Simulation summary

At the r2SCAN + spin-orbit coupling level, magnesium tin phosphide (MgSnP2) (I-42d) shows an intrinsic a-axis conductivity per unit relaxation time (σa/τ) at T = 900 K of 0.00011 ×10¹⁸ per Ω m s and a relaxation-time-normalized electrical conductivity of the undoped crystal parallel to the c axis at 900 K of 0.00011 ×10¹⁸ per Ω m s. At the r2SCAN+rVV10 level, WSi2N4 on ZrSSe shows an adhesion energy of 16.7 meV/Å², an interlayer distance of 3.35 Å and an interlayer dipole step of -0.145 eV. At the DFT-r2SCAN level, barium gallium tantalum oxide (Ba2GaTaO6) (Fm-3m) shows a cell volume per atom of 13.1 A^3/atom. At the r2SCAN with HSE06 band edges level, a native selenium interstitial in scandium(III) selenide (Fddd) (at the defect's most favorable μ limit) (remark: further charges may be stable) shows a formation energy ΔEf with the Fermi level at the center of the bandgap of 1.57 eV. According to DFT-r2SCAN, VRuGa intermetallic (P63/mmc) has a theoretical VBM–CBM gap of 0.00 eV. At the the bands' velocities (r2SCAN, with PBEsol's spin-orbit correction) level, TaMo3 intermetallic (Immm) (spin-orbit: if heavy) shows a r2SCAN plasma energy including any spin-orbit correction of 6.96 eV. At the OFR2 level, LaYGaZn intermetallic (F-43m) (fixed LaYGaAl cell) shows a density of states N(E) averaged over approximately EF ± 0.2 eV of 0.820 states/eV per atom and an average vF of 2.983 10⁵ m/s. At the r2SCAN+U level, cesium barium iron fluoride (CsBa2Fe2F11) (I4/mmm) shows an energy above the ground-state hull of 0.0 meV/atom and a theoretical density of 4.33 g cm⁻³. According to DFT-r2SCAN, Ni3Co3Te8 (R-3m) has a DOS at the Fermi level (SOC included) of 0.42 per eV per atom. At the DFT-PBEsol level, CuAu-ordered Ga2PAs (P-4m2) (-1% biaxial strain in the (001) plane) (remark: doubtful: the k-mesh, or the interpolation on it, may be too coarse) shows a static dielectric constant κ of 14.0. At the r2SCAN+rVV10 level, magnesium beryllium nitride (MgBe2N2) (P-3m1) shows a cell volume per atom of 7.5 A^3/atom. Experiment gives it a volume of 7.70 Å³/atom (diffraction). According to DFT-r2SCAN, Sc3SbO7 (Cmcm) has an energy above the ground-state hull of 59 meV/atom, an atomisation energy per atom of 6.23 eV atom⁻¹, a theoretical density of 4.86 g cm⁻³ and a spin-orbit-corrected formation energy per atom of -3.092 eV atom⁻¹.